First-principles data

formula; symmetry; system; functional; remark; result; expt.
C9H16O4; C2/c, #15; -; r²SCAN+rVV10; -; "nearest-neighbour H–O distance 1.01 Å; nearest-neighbour C–H distance 1.09 Å; nearest-neighbour C–O distance 1.23 Å"; -
ordered Ta0.5Nb0.5B2; P6/mmm, #191; -; r²SCAN+SOC; doubtful; electronic DOS in a window of about ±0.4 eV centered on the Fermi energy 0.306 states/eV per atom; -
Mn6NiPdN2; P4/mmm; -; r²SCAN; -; "modulus of elasticity in shear 80.2 GPa; Young's modulus E 201 GPa; Poisson ratio 0.25; ρ 7.15 g/cc; bulk modulus −V(∂P/∂V) 136 GPa; universal anisotropy factor A_U 0.16"; -
Al12Mo; Im-3, #204; (211) facet, outermost layer a half layer of Al, subsurface Al; r²SCAN; -; isotropic surface stress f (tensile positive) 0.6 N/m; -
La3B2C2N2; C2/m; -1% biaxial strain in the (100) plane; CHGNet 0.3.0 (machine-learned potential); -; "E(ε) − E(0) 1.198 meV atom⁻¹; mean in-plane normal stress in the tension-positive convention -1.132 GPa"; -
RhPdBaO6; P312, #149; at 600 K; r²SCAN; -; "cubic anharmonic force as a percentage of the harmonic force at classical thermal displacements 22; percentage share of four-phonon interactions in the scattering of heat-conducting phonons 14; wave-like tunneling share of κ_L in percent 11"; -
PuCoBaO5; C2/c, #15; -; r²SCAN+U; -; "E above hull 119 meV atom⁻¹; ρ 6.69 g/cc"; -
In2ZnSeS3; Cm, #8; -; PBEsol+U; -; harmonic mean of the directional hole effective masses 0.394 m₀; -
Sc3AlO6; R-3; electrons; HSE06 + spin-orbit coupling; -; "maximum S²σ/τ at 300 K 11 ×10¹⁰ W/(m K² s); maximum S²σ/τ at 600 K 25 ×10¹⁰ W/(m K² s); maximum S²σ/τ at 900 K 31 ×10¹⁰ W/(m K² s)"; -
calcite-type CrBO3; -; -; r²SCAN; -; "ρ 4.26 g/cc; formation energy ΔE_cp relative to the most competing phases -35 meV atom⁻¹; cohesive energy per atom 6.16 eV per atom"; -
HgAsP; I2_12_12_1, #24; (101) facet; r²SCAN; -; WF 5.25 eV; -
Ir4Si5; P2_1/m, #11; -; r²SCAN; -; "density of states at the Fermi level with spin-orbit coupling 0.14 per eV per atom; atomization energy per atom with SOC 6.12 eV per atom"; -
ordered Ba0.5Ca0.5Cu5; Pmmm, #47; -; r²SCAN; -; "Ca quadrupolar coupling constant C_Q (absolute value) 2.77 MHz; highest-frequency Ca NQR line 0.592 MHz"; -
YP; Pm-3m, #221; -; GGA-PBEsol; -; volume per atom 20.2 A^3/atom; YP (Fm-3m): volume = 22.57 Å³/atom (diffraction)
TlErSe2; R-3m; at 300 K; r²SCAN+rVV10; -; "a-axis phonon thermal conductivity κ_ph 1.8 W/mK; κ_lat (b axis) 1.8 W/mK; κ_lat (c axis) 1.3 W/mK"; -
rutile SnO2; P42/mnm; Au substituting for Sn, 12.5% Au; optB88-vdW; doubtful; "total magnetic moment per cell 0.469 Bohr magnetons; highest spin moment of any atom 0.170 Bohr magnetons"; -
IrRhMg6; Pmm2, #25; -; r²SCAN; -; "rhodium 4d occupation number per atom 9.0; centroid of the occupied Rh 4d PDOS (E_F = 0) -2.08 eV; iridium 5d occupation number per atom 8.8; centroid of the occupied Ir 5d PDOS (E_F = 0) -2.27 eV"; -
inverse perovskite BaLiF3; -; at 300 K; r²SCAN; -; "lattice thermal conductivity 3.2 W/mK; lattice contribution to thermal conductivity in the isotopically pure limit 3.3 W/mK; lattice thermal conductivity of a polycrystal with 100 nm grains 2.8 W/mK; lattice thermal diffusivity 1.1 mm²/s; constant-volume heat capacity 2.87 MJ/(m³ K); heat-capacity-weighted anharmonic linewidth-to-frequency ratio in percent 4.8"; -
AlInS3; P6_1, #169; -; r²SCAN+rVV10; -; volume per atom 23.2 A^3/atom; -
CoUP2; P4/nmm, #129; -; r²SCAN; -; net spin moment 0.66 Bohr magnetons per atom; -
C10H21Br2N3; P2_1, #4; -; r²SCAN+rVV10; -; calculated minimum direct band gap 4.29 eV; -
Co2Zr2Sc3; C2/m, #12; (100) facet, outermost layer Sc, subsurface Sc and Zr; r²SCAN; -; WF 3.15 eV; -
NbMn2; P63/mmc; neutral Mn vacancy (site 1 of 2), 36-atom cell; HSE; -; electronic DOS in a window of about ±0.4 eV centered on the Fermi energy 0.819 states/eV per atom; -
Mg3K2SiAs4; C222, #21; -; r²SCAN+rVV10; -; energy separation ΔE to the next valence band 0.23 eV; -